Simulation summary

tetragonal MnHfSnO6 (P42nm, #102)
functional: r²SCAN+U
C_V at 50 K: 19.8 J/(mol K)
C_V at 100 K: 59.4 J/(mol K)
C_V at 200 K: 126.9 J/(mol K)
C_V at 298 K: 165.6 J/(mol K)
C_V at 600 K: 206.1 J/(mol K)
C_V at 1000 K: 217.8 J/(mol K)

orthorhombic MgFeCrO4 (Imma, #74)
functional: r²SCAN+U
C_V at 50 K: 8.4 J/(mol K)
C_V at 100 K: 36.4 J/(mol K)
C_V at 200 K: 95.2 J/(mol K)
C_V at 298 K: 128.1 J/(mol K)
C_V at 600 K: 160.3 J/(mol K)
C_V at 1000 K: 169.4 J/(mol K)

monoclinic TaVO5 (P21/c, #14)
functional: r2SCAN meta-GGA
C_V at 50 K: 23.8 J/(mol K)
C_V at 100 K: 59.5 J/(mol K)
C_V at 200 K: 105.7 J/(mol K)
C_V at 298 K: 129.5 J/(mol K)
C_V at 600 K: 158.2 J/(mol K)
C_V at 1000 K: 168.0 J/(mol K)

tetragonal ordered Ba0.5Sr0.5AgTeF (P4mm, #99)
functional: r2SCAN meta-GGA
C_V at 50 K: 48.0 J/(mol K)
C_V at 100 K: 76.4 J/(mol K)
C_V at 200 K: 92.4 J/(mol K)
C_V at 298 K: 96.4 J/(mol K)
C_V at 600 K: 98.8 J/(mol K)
C_V at 1000 K: 99.6 J/(mol K)

orthorhombic NiPt5 (Cmmm, #65)
functional: r2SCAN meta-GGA
C_V at 50 K: 60.0 J/(mol K)
C_V at 100 K: 112.2 J/(mol K)
C_V at 200 K: 138.6 J/(mol K)
C_V at 298 K: 144.6 J/(mol K)
C_V at 600 K: 148.2 J/(mol K)
C_V at 1000 K: 149.4 J/(mol K)

trigonal neodymium oxysulfide (Nd2O2S) (P-3m1, #164)
functional: r2SCAN meta-GGA
C_V at 50 K: 21.0 J/(mol K)
C_V at 100 K: 54.5 J/(mol K)
C_V at 200 K: 92.5 J/(mol K)
C_V at 298 K: 107.5 J/(mol K)
C_V at 600 K: 120.0 J/(mol K)
C_V at 1000 K: 123.0 J/(mol K)

tetragonal digallium triselenide (Ga2Se3) (I41md, #109)
functional: r²SCAN+rVV10
C_V at 50 K: 44.0 J/(mol K)
C_V at 100 K: 80.5 J/(mol K)
C_V at 200 K: 109.5 J/(mol K)
C_V at 298 K: 117.5 J/(mol K)
C_V at 600 K: 123.0 J/(mol K)
C_V at 1000 K: 124.0 J/(mol K)
experiment: Ga2Se3 (cubic zinc blende with disordered cation vacancies, F-43m): heat capacity 120.6 J/(mol K) (powder, 298 K, Tian-Calvet and relaxation calorimetry)

Ba3Ru2O9 (R-3c)
functional: r2SCAN meta-GGA
C_V at 50 K: 74 J/(mol K)
C_V at 100 K: 151 J/(mol K)
C_V at 200 K: 242 J/(mol K)
C_V at 298 K: 287 J/(mol K)
C_V at 600 K: 330 J/(mol K)
C_V at 1000 K: 342 J/(mol K)

orthorhombic ordered CaTe0.8S0.2 (Immm, #71)
functional: r²SCAN+rVV10
C_V at 50 K: 18.8 J/(mol K)
C_V at 100 K: 36.0 J/(mol K)
C_V at 200 K: 45.6 J/(mol K)
C_V at 298 K: 47.8 J/(mol K)
C_V at 600 K: 49.4 J/(mol K)
C_V at 1000 K: 49.6 J/(mol K)

CuZrTiO5 (P212121)
functional: r2SCAN meta-GGA
C_V at 50 K: 19.2 J/(mol K)
C_V at 100 K: 56.8 J/(mol K)
C_V at 200 K: 117.6 J/(mol K)
C_V at 298 K: 150.4 J/(mol K)
C_V at 600 K: 184.0 J/(mol K)
C_V at 1000 K: 193.6 J/(mol K)

tetragonal MgIn2SnAs4 (I-42m, #121)
functional: r²SCAN+rVV10
C_V at 50 K: 68.0 J/(mol K)
C_V at 100 K: 128.0 J/(mol K)
C_V at 200 K: 175.2 J/(mol K)
C_V at 298 K: 188.0 J/(mol K)
C_V at 600 K: 196.8 J/(mol K)
C_V at 1000 K: 198.4 J/(mol K)

rhombohedral NaSr3RuO6 (R-3c, #167)
functional: r2SCAN meta-GGA
C_V at 50 K: 37 J/(mol K)
C_V at 100 K: 104 J/(mol K)
C_V at 200 K: 189 J/(mol K)
C_V at 298 K: 227 J/(mol K)
C_V at 600 K: 261 J/(mol K)
C_V at 1000 K: 270 J/(mol K)

orthorhombic C5H4CuN3O (Pnma, #62)
functional: r²SCAN+rVV10
C_V at 50 K: 42 J/(mol K)
C_V at 100 K: 80 J/(mol K)
C_V at 200 K: 123 J/(mol K)
C_V at 298 K: 157 J/(mol K)
C_V at 600 K: 235 J/(mol K)
C_V at 1000 K: 286 J/(mol K)

tetragonal Ba5OSe4 (I4, #79)
functional: r²SCAN+rVV10
C_V at 50 K: 130 J/(mol K)
C_V at 100 K: 202 J/(mol K)
C_V at 200 K: 235 J/(mol K)
C_V at 298 K: 243 J/(mol K)
C_V at 600 K: 248 J/(mol K)
C_V at 1000 K: 249 J/(mol K)

triclinic BaNpO4(OH)·H2O (P-1, #2)
functional: r2SCAN meta-GGA
C_V at 50 K: 45 J/(mol K)
C_V at 100 K: 95 J/(mol K)
C_V at 200 K: 152 J/(mol K)
C_V at 298 K: 184 J/(mol K)
C_V at 600 K: 224 J/(mol K)
C_V at 1000 K: 243 J/(mol K)

CuMgCr4Se8 (F-43m)
functional: r2SCAN meta-GGA
C_V at 50 K: 91 J/(mol K)
C_V at 100 K: 213 J/(mol K)
C_V at 200 K: 302 J/(mol K)
C_V at 298 K: 326 J/(mol K)
C_V at 600 K: 343 J/(mol K)
C_V at 1000 K: 347 J/(mol K)

monoclinic ZnRuO4 (P2/c, #13)
functional: r2SCAN meta-GGA
C_V at 50 K: 15.0 J/(mol K)
C_V at 100 K: 45.6 J/(mol K)
C_V at 200 K: 90.0 J/(mol K)
C_V at 298 K: 114.0 J/(mol K)
C_V at 600 K: 138.6 J/(mol K)
C_V at 1000 K: 145.2 J/(mol K)

orthorhombic Sr2PdF6 (Cmce, #64)
functional: r2SCAN meta-GGA
C_V at 50 K: 44.1 J/(mol K)
C_V at 100 K: 108.9 J/(mol K)
C_V at 200 K: 173.7 J/(mol K)
C_V at 298 K: 198.0 J/(mol K)
C_V at 600 K: 216.9 J/(mol K)
C_V at 1000 K: 221.4 J/(mol K)

trigonal ordered Ba0.5Sr0.5ZnOSe (P3m1, #156)
functional: r2SCAN meta-GGA
C_V at 50 K: 32.0 J/(mol K)
C_V at 100 K: 60.4 J/(mol K)
C_V at 200 K: 82.8 J/(mol K)
C_V at 298 K: 90.8 J/(mol K)
C_V at 600 K: 97.2 J/(mol K)
C_V at 1000 K: 98.8 J/(mol K)

hexagonal Bi2Ge3O9 (P63/m, #176)
functional: r2SCAN meta-GGA
C_V at 50 K: 66 J/(mol K)
C_V at 100 K: 133 J/(mol K)
C_V at 200 K: 216 J/(mol K)
C_V at 298 K: 262 J/(mol K)
C_V at 600 K: 319 J/(mol K)
C_V at 1000 K: 337 J/(mol K)

Ruddlesden–Popper bilayer strontium ruthenate (Sr3Ru2O7) (Ccce, #68)
functional: r2SCAN meta-GGA
C_V at 50 K: 48 J/(mol K)
C_V at 100 K: 120 J/(mol K)
C_V at 200 K: 208 J/(mol K)
C_V at 298 K: 247 J/(mol K)
C_V at 600 K: 284 J/(mol K)
C_V at 1000 K: 294 J/(mol K)

γ-TiCu
functional: r2SCAN meta-GGA
C_V at 50 K: 10.0 J/(mol K)
C_V at 100 K: 27.6 J/(mol K)
C_V at 200 K: 42.0 J/(mol K)
C_V at 298 K: 46.0 J/(mol K)
C_V at 600 K: 49.0 J/(mol K)
C_V at 1000 K: 49.6 J/(mol K)

hexagonal Nb7Ru6B8 (P6/m, #175)
functional: r2SCAN meta-GGA
C_V at 50 K: 46 J/(mol K)
C_V at 100 K: 176 J/(mol K)
C_V at 200 K: 334 J/(mol K)
C_V at 298 K: 414 J/(mol K)
C_V at 600 K: 489 J/(mol K)
C_V at 1000 K: 510 J/(mol K)

Al2TeS2 (I41md)
functional: r²SCAN+rVV10
C_V at 50 K: 29.5 J/(mol K)
C_V at 100 K: 57.0 J/(mol K)
C_V at 200 K: 92.5 J/(mol K)
C_V at 298 K: 107.5 J/(mol K)
C_V at 600 K: 120.0 J/(mol K)
C_V at 1000 K: 123.0 J/(mol K)

strontium feldspar (SrAl2Si2O8)
functional: r2SCAN meta-GGA
C_V at 50 K: 36 J/(mol K)
C_V at 100 K: 86 J/(mol K)
C_V at 200 K: 160 J/(mol K)
C_V at 298 K: 209 J/(mol K)
C_V at 600 K: 280 J/(mol K)
C_V at 1000 K: 307 J/(mol K)

trigonal Gd2SnI2 (P-3m1, #164)
functional: r²SCAN+rVV10
C_V at 50 K: 72.0 J/(mol K)
C_V at 100 K: 106.5 J/(mol K)
C_V at 200 K: 119.5 J/(mol K)
C_V at 298 K: 122.5 J/(mol K)
C_V at 600 K: 124.0 J/(mol K)
C_V at 1000 K: 124.5 J/(mol K)

hexagonal ZrMn2 (P63/mmc, #194)
functional: r2SCAN meta-GGA
C_V at 50 K: 15.0 J/(mol K)
C_V at 100 K: 44.4 J/(mol K)
C_V at 200 K: 64.8 J/(mol K)
C_V at 298 K: 69.9 J/(mol K)
C_V at 600 K: 73.5 J/(mol K)
C_V at 1000 K: 74.4 J/(mol K)

MgCdTe2 (P-4m2)
functional: r²SCAN+rVV10
C_V at 50 K: 45.2 J/(mol K)
C_V at 100 K: 72.8 J/(mol K)
C_V at 200 K: 90.8 J/(mol K)
C_V at 298 K: 95.6 J/(mol K)
C_V at 600 K: 98.8 J/(mol K)
C_V at 1000 K: 99.2 J/(mol K)

CaTa2O3(PO4)2 (C2/c)
functional: r2SCAN meta-GGA
C_V at 50 K: 40 J/(mol K)
C_V at 100 K: 112 J/(mol K)
C_V at 200 K: 213 J/(mol K)
C_V at 298 K: 272 J/(mol K)
C_V at 600 K: 350 J/(mol K)
C_V at 1000 K: 379 J/(mol K)

trigonal AgRhTeO6 (P-31c, #163)
functional: r2SCAN meta-GGA
C_V at 50 K: 30.6 J/(mol K)
C_V at 100 K: 72.0 J/(mol K)
C_V at 200 K: 135.9 J/(mol K)
C_V at 298 K: 171.9 J/(mol K)
C_V at 600 K: 207.9 J/(mol K)
C_V at 1000 K: 218.7 J/(mol K)

Ba3Ge6O12N2 (P-3)
functional: r2SCAN meta-GGA
C_V at 50 K: 104 J/(mol K)
C_V at 100 K: 218 J/(mol K)
C_V at 200 K: 352 J/(mol K)
C_V at 298 K: 428 J/(mol K)
C_V at 600 K: 522 J/(mol K)
C_V at 1000 K: 554 J/(mol K)

NaLiSe (Pnma)
functional: r2SCAN meta-GGA
C_V at 50 K: 19.2 J/(mol K)
C_V at 100 K: 42.6 J/(mol K)
C_V at 200 K: 62.1 J/(mol K)
C_V at 298 K: 68.4 J/(mol K)
C_V at 600 K: 73.2 J/(mol K)
C_V at 1000 K: 74.1 J/(mol K)